1. CuMgAs [Pnma]: DFT (r2SCAN) mass per unit volume 5.53 g/cc, formation energy ΔEcp relative to the most competing phases 18 meV atom⁻¹, crystal binding energy relative to isolated atoms 3.25 eV/atom
2. FeNaO3 [Pm-3m]: r²SCAN+U mass per unit volume 4.07 g/cc, DOS at the Fermi level 0.29 per eV per atom
3. RbBrCl2 [Pnma]: r²SCAN+rVV10 pressure coefficient of the mean refractive index 50.84 10⁻³ per GPa, largest stress-optical coefficient 79.56 per TPa, maximum acousto-optical figure of merit n⁶p²/(ρv³) for longitudinal sound waves 118.2 10⁻¹⁵ s³/kg, Brillouin figure (n⁷p²/ρv)_max 1662 10⁻⁹ m² s/kg
4. La3In3SnTe7 [R3]: DFT (r2SCAN) clamped-ion dielectric permittivity ε(∞) 12.39
5. sodium bismuthate(V) (NaBiO3) [Fd-3m]: DFT (r2SCAN) V/N 15.5 Å3/atom [measured: NaBiO3 (R-3): volume = 14.31 Å³/atom (diffraction)]
6. Co4La2Ge3Sb [Amm2]: DFT (r2SCAN) V/N 18.1 Å3/atom
7. GaSr3Na3As4 [P63mc]: DFT (r2SCAN) formation energy from the elements -1.01 eV/atom
8. HfTi2CN2 [P3m1]: PET-MAD-S 1.6 (machine-learned potential) single-crystal elastic constant C44 190.9 GPa, Voigt-Reuss-Hill Poisson ratio ν_VRH 0.222, polycrystalline P-wave velocity 7.530 km s⁻¹, polycrystalline shear wave velocity 4.502 km s⁻¹, Debye temperature (elastic) 677.0 K
9. bct indium metal: PBE+D3 density of electronic states g(E) within roughly 0.2 eV on either side of the Fermi level 0.457 states/eV per atom, average Fermi velocity 14.71 10⁵ m/s, Drude plasma energy ħω_p averaged over directions 10.39 eV, ħω_p,ab 10.54 eV, c-axis Drude plasma frequency 10.09 eV, (ρλ)_avg over directions 7.239 10⁻¹⁶ Ω m² [measured: plasma energy = 10.9 eV (unrestricted Drude plus two-Lorentz fit)]
10. ZnBa2As2 [Ibam]: DFT (r2SCAN) mass per unit volume 5.29 g/cc, formation energy ΔEcp relative to the most competing phases -64 meV atom⁻¹, crystal binding energy relative to isolated atoms 3.42 eV/atom
11. LiYbAs [Pnma]: DFT (r2SCAN) V/N 19.9 Å3/atom
12. Rh6TiTa [Fm-3m]: DFT-LDA bulk modulus 293 GPa
13. OsMgSc2 [P4/mmm]: DFT (r2SCAN) line resistivity at 8 nm linewidth and 300 K (square cross-section, r2SCAN) 14.3 μΩ-cm
14. digallium pentatelluride (Ga2Te5) [I4/m]: r²SCAN+rVV10 mass per unit volume 5.86 g/cc, crystal binding energy relative to isolated atoms 2.94 eV/atom [measured: density = 5.85 g/cm³ (tetragonal, single crystal, directly measured density)]
15. CuGaF6 [R-3]: DFT (r2SCAN) mass per unit volume 4.62 g/cc, formation energy ΔEcp relative to the most competing phases 21 meV atom⁻¹, crystal binding energy relative to isolated atoms 3.76 eV/atom
16. ordered Hg0.5Zn0.5Cl2 [P-42c]: HSE06+D3 net magnetic moment μ 0.00 μB per atom
17. LiCoFeO3 [C2/c]: r²SCAN+U V/N 9.2 Å3/atom
18. alpha-elemental tin, -1.5% (001) biaxial strain: DFT (PBE) (remark: without LO-TO splitting) maximum zone-center phonon frequency (no LO-TO splitting) 178 cm⁻¹ [measured: Sn (diamond cubic (alpha-Sn), Fd-3m): highest zone-centre phonon = 198 cm⁻¹ (film, 300 K, Raman spectroscopy)]
19. tricadmium diphosphide (Cd3P2) [P-3m1], nonmagnetic calculation: DFT (r2SCAN) formation energy from the elements -0.06 eV/atom [measured: Cd3P2 (P42/nmc): formation enthalpy = -27.4 kcal/mol, or -0.238 eV/atom (298 K)]
20. CuNbBa3As4 [P21/m]: hybrid DFT (HSE06) formation energy from the elements -0.99 eV/atom
21. cubic cadmium(II) telluride, +1% (001) biaxial strain: PET-OMAD-S (machine-learned potential) lowest optical phonon frequency at Γ (imaginary shown as negative) 141.0 cm⁻¹, direction-averaged lattice contribution to the thermal conductivity at room temperature 6.872 W/(m·K), basal-plane (⊥ c) lattice thermal conductivity at room temperature 6.911 W/(m·K), lattice thermal conductivity in the c direction at room temperature 6.796 W/(m·K), isotropic average of the lattice thermal conductivity tensor at room temperature in the absence of isotopic disorder 7.029 W/(m·K) [measured: unstrained CdTe (F-43m): thermal conductivity = 7.5 W/(m K) (300 K), thermal conductivity = 6.2 W/(m K)]
22. Li2PtSb [F-43m], wavelength: 633, thickness: 10: PBEsol, from the optical spectrum intraband plasma energy ħω_p 6.11 eV
23. zincblende zinc(II) selenide: DFT (PBE) directionally averaged hole effective mass (harmonic mean) 0.220 m_0 [measured: hole mass = 0.6 m_e (zincblende, 300 K)]
24. In2HfI6 [P21/c]: r²SCAN+rVV10 net magnetic moment μ 0.00 μB per atom
25. ZrHf2 [P-62m]: DFT (r2SCAN) V/N 22.7 Å3/atom
26. iron orthotantalate (FeTaO4) [I41md], start: r²SCAN: spin-polarised G₀W₀@r²SCAN (with PBEsol+U's spin-orbit coupling added) spin–orbit-corrected G₀W₀(r²SCAN) bandgap 2.77 eV, exchange splitting of the conduction band edge from G0W0 on top of r2SCAN including spin-orbit coupling 0.00 eV, r2SCAN+G0W0+SOC separation between the conduction band edge and the lowest unoccupied d state 0.00 eV
27. rock-salt LaP [Fm-3m], at 2 GPa: DFT (r2SCAN) V/N 27.3 Å3/atom [measured: LaP (Fm-3m) at ambient pressure: volume = 27.18 Å³/atom (diffraction)]
28. CaZnF4 [I41/a]: r²SCAN with independent particles and HSE06's gap, where absorption reaches 1 per μm photon energy at α = 1 × 10⁴ cm⁻¹ 7.83 eV
29. LaPdAs [P63/mmc], (10-12) surface: DFT (r2SCAN) work function φ 3.30 eV
30. Pd2LuSi2 [I4/mmm]: DFT-LDA V/N 15.9 Å3/atom
31. potassium bismuth disulfide (KBiS2) [R-3m], neutral vacant bismuth site (Va_Bi), 28-atom cell, chemical potentials of the pure elements: DFT-LDA (remark: doubtful: it includes the strain energy of another functional's geometry) E_f 4.97 eV
32. sodium manganese(III) oxide (NaMnO2) [Cmc21]: r²SCAN+U+rVV10 formation energy from the elements -2.02 eV/atom